DFT results

With HSE06 + SOC, we obtain for CdZn4Te4Se [Imm2] an intrinsic Seebeck coefficient at 900 K of -636 uV/K.
With r2SCAN+rVV10, we obtain for the cubic ZrRu(110)/cubic CaO(100) interface a closest atomic contact across the interface of 2.27 Å and an interfacial dipole energy of 2.95 eV.
Calculations on AlHf3 [Pm-3n, No. 223] with DFT (r2SCAN) yield a bulk modulus B of 112 GPa.
With PBEsol+DMFT, we obtain for Al8Ti [I4/mmm, No. 139] a largest lasting magnetic moment of any d shell in the paramagnetic regime of 0.255 μB, a largest instantaneous d-shell moment m_inst of 1.693 μB and a m*/m_band of 1.094.
Calculations on B6H3LuO12 [R3c, No. 161] with DFT (r2SCAN) yield a ΔE(VB1–VB2) of 0.00 eV.
Calculations on Ta2AuAl [I4/mmm] with EAM (force field) (remark: doubtful: it relaxed to a cell whose proportions differ from the given one's by over 8%) yield a V/N of 17.7 Å³ per atom.
With r2SCAN+rVV10, we obtain for non-crystalline Zn17.1In15.8Sn8.8O58.3 (remark: a learned potential made the glass) a specific heat capacity in the harmonic approximation at 100 K of 0.184 J/(g K), a specific heat capacity in the harmonic approximation at 150 K of 0.265 J/(g K), a specific heat capacity in the harmonic approximation at 200 K of 0.326 J/(g K), a specific heat capacity in the harmonic approximation at 250 K of 0.371 J/(g K), a specific heat capacity in the harmonic approximation at 300 K of 0.402 J/(g K) and a specific heat capacity in the harmonic approximation at 400 K of 0.441 J/(g K).
Calculations on PdSe3Si [C2/m, No. 12] with r2SCAN+rVV10 shifted to the HSE06 gap yield a refractive index at 589 nm in a direction 5° from the a axis of 2.91, a n (E ∥ b, λ = 589 nm) of 3.59 and a refractive index n for 589 nm light polarised almost normal to the a–b plane of 3.81.
Calculations on BiCa4In [P4/mmm, No. 123] with DFT (r2SCAN) yield an imaginary part of the interband dielectric function at 0.5 eV of 5.7, an imaginary part of the interband dielectric function at 0.75 eV of 5.6, an imaginary part of the interband dielectric function at 1 eV of 7.1, an imaginary part of the interband dielectric function at 1.25 eV of 9.2, an imaginary part of the interband dielectric function at 1.5 eV of 10 and an imaginary part of the interband dielectric function at 2 eV of 9.0.
Calculations on La2P2PdPt [P-6m2, No. 187] with DFT-PBEsol yield a V/N of 20.5 Å³ per atom.
With DFT (r2SCAN), we obtain for YMg2Pd5 [I4/mmm] a real dielectric function ε1(633 nm) of 0.52 and an Im(ε) at 633 nm of 17.
Calculations on S3Se2TeY6 [C2/m, No. 12] with DFT (r2SCAN) yield a nearest-neighbour bond length d(Y–S) of 2.68 Å, a nearest-neighbour bond length d(Y–Se) of 2.95 Å and a nearest-neighbour bond length d(Y–Te) of 3.06 Å.
Calculations on Mg5Pd4Co [P4/mmm] with DFT (r2SCAN) yield a V/N of 15.2 Å³ per atom.
With DFT (r2SCAN), we obtain for Hg2Mo2O7 [P-1, No. 2] (300 K) a force from third-order IFCs as % of that from second-order IFCs at classical thermal displacements of 15, a percentage contribution of four-phonon processes to the scattering of heat-carrying phonons of 18 and a coherences' conductivity κC as a percentage of total lattice thermal conductivity of 17.
With DFT (r2SCAN), we obtain for Ba8Mg [I4/mmm, No. 139] a ΔEf of 0.01 eV/atom.
Calculations on electron transport in Ag2CaO4 [I41/a, No. 88] with r2SCAN + SOC (remark: The undoped crystal's own electrons and holes change the coefficient by 10 μV/K or more up to 10¹⁸ per cm³ at 900 K, and the second set's often at heavier doping and lower temperature too. Those values hang on the gap, and on giving electrons and holes the same relaxation time. r2SCAN usually makes a gap too narrow. HSE06 gives these bands a gap of 2.48 eV) yield a maximum PF/τ at 300 K of 6.4 ×10¹⁰ W/(m K² s), a maximum PF/τ at 600 K of 15 ×10¹⁰ W/(m K² s) and a maximum PF/τ at 900 K of 21 ×10¹⁰ W/(m K² s).
With DFT (r2SCAN), we obtain for Co8Fe2TaW [P-4m2, No. 115] a magnetization M of 1.41 μ_B/atom.
With DFT-PBEsol, we obtain for chalcopyrite cadmium silicon arsenide an elastic modulus C13 of 54.18 GPa, an elastic modulus C33 of 86.87 GPa, an elastic modulus C44 of 44.07 GPa, a Poisson's ratio from the Hill-averaged bulk and shear moduli of 0.292, a polycrystalline P-wave velocity of 4.657 km s⁻¹ and a polycrystalline transverse sound velocity of 2.523 km s⁻¹.
Calculations on CaCr2O14P4 [P1, No. 1] with r2SCAN+U yield a bulk modulus B of 90 GPa.
Calculations on As4Ni4Zr3 [Pm, No. 6] with DFT (r2SCAN) (remark: metallic, and in good metals electrons carry most of the heat) yield a B/G of 2.13, a speed of sound (longitudinal) of 5.56 km s⁻¹, a transverse wave speed cT of 2.99 km s⁻¹, an average speed of sound of 3.33 km s⁻¹, a Debye characteristic temperature of 393 K and a κ_min of 1.0 W/m-K.
With DFT (r2SCAN), we obtain for Bi4Cu3O14V2 [P-1, No. 2] an electron effective mass me* along the c direction of 7.8 m0 and an electron effective mass at 25° from the b axis of 31 m0.
Calculations on Cl4MgNa2 [Pbam, No. 55] with diffusion Monte Carlo on cohesion (with LDA's fixed nodes, against r2SCAN) yield a DMC correction to the cohesive energy of 0.03 eV/atom.
Calculations on the (010) surface plane of CFeGe2MnSc2 [Cm, No. 8] (5.5 Å thin film) with PBEsol+DMFT yield a largest lasting magnetic moment of any d shell in the paramagnetic regime of 1.968 μB and a largest instantaneous d-shell moment m_inst of 2.615 μB.
With hybrid DFT (HSE06), we obtain for Mg2NiIrO6 [P21/c] a maximum absolute local magnetic moment on Ni (atomic-sphere integration) of 1.59 μB, a maximum absolute local magnetic moment on Ir (atomic-sphere integration) of 1.16 μB and a maximum absolute local magnetic moment on O (atomic-sphere integration) of 0.19 μB.
With DFT (r2SCAN), we obtain for Ag2CuO4Rh [P2/m, No. 10] an elastic stiffness constant C46 of -1.1 GPa.
With DFT (r2SCAN), we obtain for CaSr3Zn8 [R3m, No. 160] an average Bader volume per Sr atom of 19.6 Å3, an average Bader volume per Ca atom of 15.2 Å3 and an average Bader volume per Zn atom of 23.2 Å3.
With DFT (r2SCAN), we obtain for IrSr2Zn6 [P-3m1, No. 164] a modulus of the zinc nuclear quadrupole coupling e²Qq/h of 16.1 MHz and a position of the highest-frequency peak in the zinc NQR spectrum of 4.78 MHz.
Calculations on the (001) surface plane of Co3FeGaGeTi2 [P4/nmm, No. 129] with DFT (r2SCAN) yield a surface energy per unit area of 2.40 J m⁻².
Measurements on SnO2 (P42/mnm) find a volume of 11.91 Å³/atom (diffraction). Calculations on SnO2 (tin dioxide) [I-4, No. 82] with hybrid DFT (HSE06) yield a V/N of 24.5 Å³ per atom.
With PET-OMat-S (machine-learned potential), we obtain for TiNiPtAl [F-43m] an elastic modulus C11 of 142.6 GPa, an elastic modulus C12 of 207.1 GPa, an elastic modulus C13 of 173.7 GPa, an elastic modulus C33 of 177.4 GPa and an elastic modulus C44 of 52.26 GPa.
Calculations on amorphous zirconium-copper-nickel-aluminum-titanium (52.5 at.% Zr, 17.9 at.% Cu, 14.6 at.% Ni, 10 at.% Al and 5 at.% Ti) with DFT (r2SCAN) (remark: a learned potential made the glass) yield a specific heat capacity in the harmonic approximation at 100 K of 0.227 J/(g K), a specific heat capacity in the harmonic approximation at 150 K of 0.279 J/(g K), a specific heat capacity in the harmonic approximation at 200 K of 0.303 J/(g K), a specific heat capacity in the harmonic approximation at 250 K of 0.316 J/(g K), a specific heat capacity in the harmonic approximation at 300 K of 0.324 J/(g K) and a specific heat capacity in the harmonic approximation at 400 K of 0.331 J/(g K).
Calculations on Ag4CuPd3O8 [C2/m] with hybrid DFT (HSE06) yield a calculated band gap in one spin channel of 1.37 eV.